{"formula": "K4US5", "sg": "I4", "xc": "r²SCAN+rVV10", "ΔE_hull [meV per atom]": 62, "energy of cohesion [eV per atom]": 3.98, "density [g/cm^3]": 3.25, "ΔEf with SOC [eV per atom]": -1.485}
{"formula": "Zr6NbC7", "sg": "R-3m", "case": "neutral Zr vacancy (site 2 of 3), 42-atom cell, from the pure elements", "xc": "DFT-HSE06", "remark": "doubtful: it includes the strain energy of another functional's geometry", "E_form [eV]": 9.11}
{"formula": "Mg2CrTaN4", "sg": "P2/m", "xc": "DFT-r2SCAN", "binding energy per atom relative to free atoms (SOC included) [eV per atom]": 5.40}
{"formula": "Li3YBi2", "sg": "P-3m1", "xc": "r²SCAN + SOC", "remark": "The undoped crystal's own electrons and holes change the coefficient by 10 μV/K or more up to 10²⁰ per cm³ at 300 K, up to 10²⁰ at 600 K and up to 10²⁰ at 900 K, and the second set's often at heavier doping and lower temperature too. Those values, of which some even have their sign reversed, hang on the overlap, and on giving electrons and holes the same relaxation time. r2SCAN can close a real gap. HSE06 gives these bands no gap", "intrinsic Seebeck coefficient at 300 K [μV/K]": -18, "intrinsic Seebeck coefficient at 600 K [μV/K]": -25, "intrinsic Seebeck coefficient at 900 K [μV/K]": -24}
{"formula": "hcp Tb", "sg": "P63/mmc", "xc": "rev-vdW-DF2", "cell volume per atom [Å³ per atom]": 31.0, "measured": "volume = 31.97 Å³/atom (diffraction)"}
{"formula": "Y2CoNi4Si3", "sg": "P-4m2", "xc": "mBEEF", "density of states within about 0.2 eV of the Fermi energy [states/eV per atom]": 0.613, "spin polarisation of the electronic states near the Fermi level [%]": -2.72, "largest local magnetic moment (spin contribution) [μ_B]": 1.848}
{"formula": "Al2OSe2", "sg": "R-3m", "xc": "rev-vdW-DF2", "formation energy per atom [eV per atom]": -1.55}
{"formula": "Cs2Pu2HfSe6", "sg": "C2/m", "xc": "r²SCAN+rVV10", "density-of-states mass of conduction electrons [m_0]": 6.5, "conduction-band effective DOS at 300 K [cm⁻³]": 4.2e+20, "E(next same-spin CB) − E(lowest CB) [eV]": 0.01, "absolute energy difference between the majority- and minority-spin conduction band edges [eV]": 0.60, "mh* [m_0]": 0.68, "density-of-states mass md* for holes [m_0]": 0.89}
{"formula": "Y3Fe4Si4", "sg": "I-43m", "xc": "DFT-r2SCAN", "computed band gap Eg [eV]": 0.00}
{"formula": "NaCo2F5", "sg": "Cmcm", "xc": "r²SCAN+U", "C11 [GPa]": 129, "C12 [GPa]": 69.2, "C13 [GPa]": 49.0, "C22 [GPa]": 93.3, "C23 [GPa]": 45.7, "C33 [GPa]": 130}
{"formula": "C12H24Cl2CuN4O18Sr2", "sg": "P-1", "xc": "r²SCAN+rVV10", "slope of Eg versus pressure [meV/GPa]": 65.8, "computed volume deformation potential of the band gap aV [eV]": -1.37, "computed direct-gap volume deformation potential aV [eV]": -1.32, "bulk modulus under hydrostatic loading [GPa]": 20.9}
{"formula": "Zr2CrIn", "sg": "P4/mmm", "xc": "DFT-r2SCAN", "D(EF) [per eV per atom]": 0.74}